{"compound": "Pt7In", "space_group": "Fm-3m", "method": "DFT-r2SCAN", "energy above the ground-state hull [meV atom⁻¹]": 1, "crystal binding energy relative to isolated atoms [eV atom⁻¹]": 5.49, "total density of states (TDOS) at EF [per eV per atom]": 1.21, "bare Sommerfeld coefficient [mJ/(mol K²)]": 22.72, "crystallographic density Dx [g/cm^3]": 19.55, "SOC-corrected formation energy [eV atom⁻¹]": -0.200}
{"compound": "cubic perovskite BaNbO₃", "space_group": "Pm3̄m", "method": "DFT-PBEsol", "mean coefficient of linear thermal expansion at T = 300 K [×10⁻⁶ K⁻¹]": 6.720, "Grüneisen parameter at 300 K": 1.500, "Cp (300 K) [J/(mol K)]": 103.05, "entropy at 298.15 K [J/(mol K)]": 110.30}
{"compound": "hcp Sr", "space_group": "P6₃/mmc", "method": "PET-OMAD-S (machine-learned potential)", "lowest optical-branch frequency at the BZ center (negative for an imaginary mode) [1/cm]": 42.08, "mean coefficient of linear thermal expansion at T = 300 K [×10⁻⁶ K⁻¹]": 23.18, "linear thermal expansion coefficient perpendicular to the c axis at 300 K [×10⁻⁶ K⁻¹]": 24.29, "linear thermal expansion coefficient parallel to the c axis at 300 K [×10⁻⁶ K⁻¹]": 20.95, "Grüneisen parameter at 300 K": 1.036, "Cp (300 K) [J/(mol K)]": 25.24, "lab value": "Sr (Fm-3m): linear thermal expansion coefficient 22.5 10⁻⁶/K (298 K), linear thermal expansion coefficient 22 10⁻⁶/K, Grüneisen parameter 0.9; Sr (fcc, Fm-3m): linear thermal expansion coefficient 22.5 10⁻⁶/K (293 K), heat capacity 25.1 J/(mol K)"}
{"compound": "CoPdSi", "space_group": "P4/nmm", "method": "PBEsol+DMFT", "electronic heat capacity coefficient [mJ/(mol K²)]": 7.119}
{"compound": "Ba₆PtS₅", "space_group": "C2/m", "method": "r²SCAN+rVV10", "Cv(50 K) [J/(mol K)]": 134, "Cv(100 K) [J/(mol K)]": 228, "Cv(200 K) [J/(mol K)]": 277, "Cv(298 K) [J/(mol K)]": 289, "Cv(600 K) [J/(mol K)]": 296, "Cv(1000 K) [J/(mol K)]": 299}
{"compound": "ZrSi", "space_group": "Pnma", "method": "DFT-r2SCAN", "energy above the ground-state hull [meV atom⁻¹]": 0.0, "crystal binding energy relative to isolated atoms [eV atom⁻¹]": 6.16, "total density of states (TDOS) at EF [per eV per atom]": 0.28, "bare Sommerfeld coefficient [mJ/(mol K²)]": 1.30, "crystallographic density Dx [g/cm^3]": 5.62, "lab value": "ZrSi (phase not stated): density 5.65 g/cm³ (X-ray)"}
{"compound": "Zr₆GaBi₂", "space_group": "P6̄2m", "method": "DFT-r2SCAN", "energy above the ground-state hull [meV atom⁻¹]": 0.0, "crystal binding energy relative to isolated atoms [eV atom⁻¹]": 5.15, "total density of states (TDOS) at EF [per eV per atom]": 0.33, "bare Sommerfeld coefficient [mJ/(mol K²)]": 7.02, "crystallographic density Dx [g/cm^3]": 8.36, "SOC-corrected formation energy [eV atom⁻¹]": -0.510}
{"compound": "Ruddlesden-Popper Ba2ZrO4", "space_group": "I4/mmm", "method": "DFT-r2SCAN", "equilibrium volume at 300 K [Å^3/atom]": 17.15, "theoretical density at a temperature of 300 K [g/cm^3]": 5.95, "static bulk modulus B0 [GPa]": 116, "B(0 K) [GPa]": 114, "B(300 K) [GPa]": 111, "isobaric heat capacity at 300 K [J/(mol K)]": 152.6, "lab value": "volume 17.16 Å³/atom (diffraction)"}